tetragonal LaMnFeC2 (space group No. 119) | r²SCAN | volume 12.6 Å³/atom
hexagonal KLaSe2 (space group No. 194) | r²SCAN+rVV10 | volume 32.0 Å³/atom
Sc4CoNi3 (space group P4/mmm) | PBEsol | volume 15.1 Å³/atom
rhombohedral InGaF6 (space group No. 148) | SevenNet-l3i5 (machine-learned potential) | volume 14.2 Å³/atom
monoclinic C7H6BrNO (space group No. 14) | r²SCAN+rVV10 | volume 10.6 Å³/atom
Pd5HgSe (space group P4/mmm) | PBEsol | volume 16.1 Å³/atom
orthorhombic MoCoB (space group No. 62) | r²SCAN | volume 10.1 Å³/atom; vs experiment: volume 10.26 Å³/atom (diffraction)
tetragonal In4GaN4As (space group No. 119) | GFN1-xTB (tight binding) | volume 17.9 Å³/atom